Calculated properties

Calculations on orthorhombic ZrMgN$_2$ [No. 62] with r2SCAN yield an enthalpy of formation of -1.57 eV per atom.

Calculations on orthorhombic CoBa$_3$ [No. 65] with HSE06 yield an enthalpy of formation of 0.48 eV per atom.

Calculations on tetragonal Au$_3$Fe [No. 139] with HSE06 yield an enthalpy of formation of -0.07 eV per atom.

Calculations on tetragonal Fe$_3$CoTa$_4$ [No. 139] with MACE-MPA-0 (machine-learned potential) yield an enthalpy of formation of -0.14 eV per atom.

With r2SCAN+U+rVV10, we obtain for trigonal VSnCsBr$_6$ [No. 149] an enthalpy of formation of -1.18 eV per atom.

Calculations on cubic SnCa$_3$ [No. 221] with r2SCAN yield an enthalpy of formation of -0.52 eV per atom.

With PBEsol, we obtain for cubic FeTi$_3$Co$_4$ [No. 229] an enthalpy of formation of -0.29 eV per atom.

With r2SCAN+rVV10, we obtain for LaLuTe3 [P21/m] an enthalpy of formation of -1.71 eV per atom.

With MACE-MPA-0 (machine-learned potential), we obtain for tetragonal InCuMg$_2$Ba [No. 107] an enthalpy of formation of -0.17 eV per atom.

With r2SCAN, we obtain for Ba4SrSn3O12 [Im-3m] an enthalpy of formation of -2.34 eV per atom.

Calculations on cubic Tl$_{18}$ZnNa$_{14}$K$_6$ [No. 200] with r2SCAN yield an enthalpy of formation of -0.19 eV per atom.

Calculations on hexagonal lanthanum(III) bromide with r2SCAN+D4 yield an enthalpy of formation of -2.31 eV per atom. As measured, it has a formation enthalpy of -904.3 kJ/mol (298.15 K, quoted from Cordfunke and Konings' critical assessment).

With HSE06, we obtain for Cu2Ga2SO3 [Cm] (remark: doubtful: it includes the strain energy of another functional's geometry) an enthalpy of formation of -1.06 eV per atom.

Calculations on monoclinic CrHCl$_4$ [No. 15] with r2SCAN+U+rVV10 yield an enthalpy of formation of -1.08 eV per atom.

Calculations on tetragonal PaHoSi$_2$O$_8$ [No. 119] with r2SCAN yield an enthalpy of formation of -3.54 eV per atom.

With r2SCAN, we obtain for monoclinic Au$_5$Ti$_3$Sr [No. 11] an enthalpy of formation of -0.54 eV per atom.

With PBEsol, we obtain for tetragonal Cu$_3$SbTe$_4$ [No. 121] an enthalpy of formation of -0.02 eV per atom.

Calculations on tetragonal Al$_2$Ir$_3$Sc [No. 123] with r2SCAN yield an enthalpy of formation of -1.04 eV per atom.

With LAK, we obtain for CaY2Ru [P4/mmm] an enthalpy of formation of -0.26 eV per atom.

Calculations on tetragonal CuCs$_2$Cl$_5$ [No. 107] with r2SCAN+rVV10 yield an enthalpy of formation of -1.52 eV per atom.

Calculations on LuSb3O6 [Pc] with r2SCAN yield an enthalpy of formation of -1.90 eV per atom.

With r2SCAN, we obtain for orthorhombic Ag$_2$CoSc$_3$ [No. 65] an enthalpy of formation of -0.25 eV per atom.

With r2SCAN+rVV10, we obtain for orthorhombic PtYGd [No. 62] an enthalpy of formation of -0.94 eV per atom.

With MACE-MPA-0 (a learned potential that was trained on PBE), at its own relaxed structure and not DFT's, we obtain for C14 Fe$_2$Sc an enthalpy of formation of -0.24 eV per atom.

With r2SCAN, we obtain for triclinic Cu$_2$Ru$_5$Hf [No. 1] an enthalpy of formation of -0.14 eV per atom.

Calculations on BaZr5P6 [P-3m1] with r2SCAN yield an enthalpy of formation of -1.45 eV per atom.

Calculations on monoclinic K$_2$NiZr$_2$F$_{12}$·6H$_2$O [No. 14] with r2SCAN+U yield an enthalpy of formation of -2.32 eV per atom.

With HSEsol, we obtain for tetragonal tetraberyllium boride (Be$_4$B) [No. 129] an enthalpy of formation of -0.01 eV per atom. As measured, it has a formation enthalpy of -18.8 kcal/mol (298 K).

Calculations on Sr2AuZnN [P21/m] with r2SCAN yield an enthalpy of formation of -0.65 eV per atom.

Calculations on orthorhombic MoNbSi [No. 62] with PET-OMat-S (machine-learned potential) yield an enthalpy of formation of -0.51 eV per atom.

With r2SCAN+SOC, we obtain for Pt2Ag [P21/m] (remark: doubtful: it includes the strain energy of another functional's geometry) an enthalpy of formation of 0.00 eV per atom.

With r2SCAN, we obtain for monoclinic Al$_3$NiZr [No. 11] an enthalpy of formation of -0.58 eV per atom.